Simulation summary

Formula, Symmetry, Theory, Remark, Result, expt.
PbSi2C2, R3m, LDA (VWN), -, average DOS within approximately ±0.2 eV of the Fermi level 0.205 states/eV per atom, -
hexagonal Ru (0001)/trigonal La2O3 (0001) junction, -, r2SCAN+rVV10, this method failed a lab check: work of separation, work of separation 1.36 J/m², -
ordered YTe0.8S0.2, I4/mmm, r2SCAN+rVV10, -, ω_p 3.62 eV; square root of the mean-square Fermi velocity 5.94 ×10⁵ m/s; interconnect figure of merit ρλ 23.6 ×10⁻¹⁶ Ω m²; smallest principal plasma frequency 0.89 eV; highest plasma frequency ω_p in any direction 4.39 eV; ρλ product along the best axis 16.2 ×10⁻¹⁶ Ω m², -
bilayer Ruddlesden–Popper LNO327, Cmcm, HSE06, -, cell volume per atom 12.6 Å3/atom, volume = 12.56 Å³/atom (diffraction)